Calculated properties

cubic BeTiIrGa (F-43m, #216) by HSE06 => V/N 13.2 Å³ per atom
orthorhombic Pd3GeAs (Pmc2_1, #26) by r2SCAN => V/N 17.7 Å³ per atom
monoclinic ordered Hf0.5Ti0.5TaN (Pm, #6) by r2SCAN+SOC => V/N 13.4 Å³ per atom
RuO4 (C2/c), -2% biaxial strain in the (001) plane by rev-vdW-DF2 => V/N 14.8 Å³ per atom
Al5Ga3N8 (C222) by r2SCAN => V/N 8.7 Å³ per atom
monoclinic Ca3MgTe4O16 (C2, #5) by PBEsol => V/N 12.7 Å³ per atom
monoclinic PrY3S6 (P2_1/m, #11) by r2SCAN => V/N 23.9 Å³ per atom
hexagonal SrCu3Ga2 (P6/mmm, #191) by r2SCAN => V/N 17.0 Å³ per atom
monoclinic AgHg2GaSe2S2 (Cm, #8) by HISS => V/N 25.4 Å³ per atom
tetragonal PbGe7 (I-42m, #121) by HSE06 => V/N 24.9 Å³ per atom
orthorhombic Al2Te5 (Cmc2_1, #36), (001) plane strained biaxially by +1% by LDA => V/N 31.6 Å³ per atom
LuScSi2 (Amm2) by HSE06 => V/N 19.1 Å³ per atom
tetragonal BaY4Zn5 (P4/mmm, #123) by r2SCAN => V/N 24.4 Å³ per atom
hexagonal ReIn (P6/mmm, #191) by AM05 => V/N 20.0 Å³ per atom
rhombohedral ordered Mg0.8Cd0.2Se (R3m, #160) by PBEsol => V/N 26.6 Å³ per atom
orthorhombic strontium digallide (Imma, #74) by r2SCAN => V/N 23.4 Å³ per atom
PtTiO4 (Cmmm) by r2SCAN+U => V/N 10.7 Å³ per atom
hexagonal aluminium arsenate (P-62c, #190) by r2SCAN+rVV10 => V/N 14.4 Å³ per atom [experimental value: AlAsO4 (P3121): volume 13.66 Å³/atom (diffraction)]
K5Hf2F13 (C2/m) by r2SCAN => V/N 16.8 Å³ per atom
hexagonal Ru5Ni (P-6m2, #187) by PBEsol => V/N 12.9 Å³ per atom
tetragonal MgZrRuRh (P4/nmm, #129) by PBEsol => V/N 15.9 Å³ per atom
tetragonal Zr2Pd2In (P4_2/mnm, #136) by r2SCAN => V/N 19.2 Å³ per atom
rhombohedral Ca2HgO3 (R-3m, #166) by HSE06 => V/N 16.1 Å³ per atom
PtxPo1−xS2 (x = 0.943) (P-3m1, #164), random alloy by r2SCAN+rVV10 => V/N 19.3 Å³ per atom
monoclinic Na3Li2UO6 (C2/m, #12) by r2SCAN => V/N 11.5 Å³ per atom
PdP2 (C2/c), -2.4% uniaxial strain along [001] by HSE06 => V/N 16.5 Å³ per atom
Tl2Sb2O(AsO4)2 (P21/c) by r2SCAN => V/N 19.3 Å³ per atom
tetragonal SrMgAuSi2 (I-4m2, #119) by r2SCAN => V/N 20.5 Å³ per atom
cubic Ca2C3 (I-43d, #220) by r2SCAN => V/N 15.1 Å³ per atom
RbCdCl2Br (P4/mmm), -1% uniaxial strain along [001] by r2SCAN0 => V/N 29.6 Å³ per atom
hexagonal InGaO3 (P6_3/mmc, #194) by r2SCANh => V/N 11.4 Å³ per atom [experimental value: volume 11.42 Å³/atom (diffraction)]
LaLi3Al2 (P6/mmm), +1% uniaxial strain along [11-20] by PBEsol => V/N 20.3 Å³ per atom